DFT results

Crystal & Space group & System & Theory & Remark & Result & experiment \\
\hline
ZnCu$_4$ & C2/m, monoclinic & - & DFT-r2SCAN & - & electric field gradient V$_{zz}$ at Zn 1.33 ×10²¹ V/m²; asymmetry parameter η of the Zn EFG tensor 0.10; size of the Zn NMR quadrupolar coupling C$_Q$ 3.92 MHz; highest-frequency Zn NQR line 1.17 MHz & - \\
(10-10) C14 Mg$_2$Er surface & - & outermost layer Er$_2$Mg, subsurface 2 Mg & DFT-r2SCAN & - & specific surface energy 0.99 J/m^2 & - \\
RhMgNa$_2$O$_4$ & P2/m, monoclinic & - & DFT-r2SCAN & - & plasma frequency 1.01 eV; √⟨v_F²⟩ 0.96 ×10⁵ m/s; interconnect figure of merit ρλ 53.1 ×10⁻¹⁶ Ω m²; minimum plasma frequency 0.41 eV; largest principal plasma frequency 1.31 eV; ρ × λ (best axis) 37.4 ×10⁻¹⁶ Ω m² & - \\
AuRbSe$_2$O$_8$ & P-1, triclinic & - & DFT-HSE06 & - & theoretical energy band gap 3.59 eV & - \\
CeAl2AmO6 & Imm2 & - & r2SCAN+U & - & net magnetization 0.70 μB/atom & - \\
Mn$_{0.25}$Mg$_{0.75}$Se & P6$_3$mc, hexagonal & random alloy & r2SCAN+rVV10 & - & mean atomic volume 25.8 Å³ per atom & - \\
Bi$_2$Mg$_2$Sr & I4/mmm, tetragonal & - & r2SCAN+rVV10 & - & mean Bader charge on strontium atoms 1.47 e; mean Bader charge on magnesium atoms 1.50 e; mean Bader charge on bismuth atoms -2.24 e & - \\
GdKS$_2$ & R-3m, rhombohedral & temperature: 600 K & r2SCAN+rVV10 & - & lattice thermal conductivity (κ$_l$) along [100] 2.9 W/m-K; lattice thermal conductivity along the b axis 2.9 W/m-K; κ$_{lat}$ (c axis) 1.4 W/m-K & - \\
In$_5$AuCa & P4/mmm, tetragonal & - & DFT-r2SCAN & - & 3d-projected local density of states at the Fermi level per eV per calcium atom 0.32; 5d-projected local density of states at the Fermi level per eV per gold atom 0.11; 5s-projected local density of states at the Fermi level per eV per indium atom 0.11; 5p-projected local density of states at the Fermi level per eV per indium atom 0.34 & - \\
BeHgSe$_2$ & Pna2$_1$, orthorhombic & Hg$_{i}$ defect, growth conditions most conducive to defect formation & r2SCAN with HSE06 band edges & - & E$_f$(q = +2, E$_F$ = E$_{VBM}$) 0.20 eV; E$_f$(q = 0, E$_F$ = E$_{VBM}$) 3.16 eV; E$_f$(q = -1, E$_F$ = E$_{VBM}$) 5.00 eV; E$_f$(q = -2, E$_F$ = E$_{VBM}$) 6.98 eV & - \\
Rh$_6$MgY$_5$ & Immm, orthorhombic & - & DFT-r2SCAN & - & shear modulus 43.6 GPa; tensile modulus 116 GPa; Poisson ratio (ν) 0.33; ρ 7.87 g/cm3; K 116 GPa; A^U 0.02 & - \\
In3AlP4 & I-42m & temperature: 300 & r2SCAN+rVV10 & - & κ$_L$,c(300 K) from DFT (r2SCAN) + phonon BTE 33.59 W/m-K & - \\
Cu2CrS4 & P-42m & - & PBEsol+DMFT & - & max. long-lived d moment (PM state) 0.060 μ_B; max. instantaneous d moment 1.851 μ_B & - \\
Zn$_2$Pd$_8$Co & C2/m, monoclinic & - & r2SCAN with spin–orbit coupling & - & magnetization due to electron spin 0.24 T & - \\
C$_{12}$H$_{12}$FNO$_3$ & P-1, triclinic & - & r2SCAN+rVV10 & - & ∂E$_g$/∂p -72.8 meV/GPa; theoretical V(dE_g/dV) 0.84 eV; theoretical slope of the minimum direct gap vs. ln(V/V$_0$) 0.99 eV; K 11.6 GPa & - \\
CaMgSe2 & R-3m & - & DFT (LDA) & - & mean atomic volume 21.9 Å³ per atom & - \\
LaB$_2$O$_4$F & Pbca, orthorhombic & - & DFT-r2SCAN & - & electric field gradient V$_{zz}$ at La 11.0 ×10²¹ V/m²; asymmetry parameter η of the La EFG tensor 0.51; size of the La NMR quadrupolar coupling C$_Q$ 54.9 MHz; highest-frequency La NQR line 11.4 MHz; electric field gradient V$_{zz}$ at F -2.08 ×10²¹ V/m²; asymmetry parameter η of the F EFG tensor 0.38 & - \\
TlGeON & Pca2$_1$, orthorhombic & - & r2SCAN+rVV10 & - & m$_e$*[001] 0.39 m_e; electron effective mass along a 0.45 m_e; electron effective mass m$_e$* along the b direction 0.88 m_e & - \\
Hf2InC MAX phase & P63/mmc & - & DFT-r2SCAN & - & ρ(300 K) 12.0 micro-ohm cm & resistivity 20 μΩ cm (polycrystal, 295 K) \\
triclinic CaHPO$_4$ & P1, triclinic & electrons & r2SCAN with spin–orbit coupling & - & Seebeck coefficient at 300 K and a carrier concentration of 1e+18 cm⁻³ -412 uV/K; Seebeck coefficient at 300 K and a carrier concentration of 1e+19 cm⁻³ -221 uV/K; Seebeck coefficient at 300 K and a carrier concentration of 1e+20 cm⁻³ -73 uV/K & - \\
Pt$_2$PdFeO$_6$ & Cmmm, orthorhombic & - & r2SCAN+U & - & electron effective mass 2.60 m_e & - \\
Ga$_4$Ir$_2$Sc & R-3m, rhombohedral & - & DFT-PBEsol & - & bulk modulus 154 GPa & - \\
Rh$_3$La$_2$Ge$_5$ & Ibam, orthorhombic & - & DFT-r2SCAN & - & mean atomic volume 18.9 Å³ per atom & - \\
LaPtSi2 & Cmcm & - & PBEsol with spin–orbit coupling & - & superconducting T$_c$ for a Coulomb pseudopotential of 0.10 0.46 K; superconducting T$_c$ for a Coulomb pseudopotential of 0.16 0.00 K & - \\
SrGeO3/KNb0.75Sb0.25O3 on SrTiO3(001) & - & - & a dielectric-dependent hybrid with spin–orbit coupling & this method failed a lab check: barrier for electrons & conduction band discontinuity ΔE$_c$ (positive if higher in KNb$_{0.75}$Sb$_{0.25}$O$_3$) 0.558 eV & - \\
sulvanite-type VCu$_3$Te$_4$ & P-43m, cubic & - & r2SCAN+rVV10 & without LO-TO splitting & highest optical phonon frequency at Γ 294 cm^-1 & - \\
NbLa$_2$LiO$_6$ & R3, rhombohedral & - & DFT-HSE06 & - & theoretical energy band gap 5.32 eV & - \\
4H-SiC & - & C$_{Si}$–F$_{i}$ complex & DFT-r2SCAN & the host may rearrange around C_Si–F_i(0); C_Si–F_i can rearrange into a lower defect & metastable (-/0) defect level above the top of the valence band 1.01 eV & - \\
CuMg30TiO32 & P4/mmm & - & DFT-HSE06 & - & theoretical energy band gap 3.26 eV & - \\
HfRu4Pt & F-43m & on the lattice of HfCo4Pt & DFT-PBEsol & - & lowest Γ-point phonon frequency excluding acoustic modes (imaginary reported as negative) -112.1 cm^-1 & - \\
PaPbK$_2$S$_4$ & P2/m, monoclinic & - & r2SCAN+rVV10 & - & electron effective mass m$_e$* at 7° from a 3.8 m_e; electron m* at 7° relative to the a–b plane normal 24 m_e & - \\
Co$_6$HfLaB$_4$ & Pmmm, orthorhombic & - & DFT-r2SCAN & - & single-crystal elastic constant C44 149 GPa; single-crystal elastic constant C55 142 GPa; single-crystal elastic constant C66 143 GPa & - \\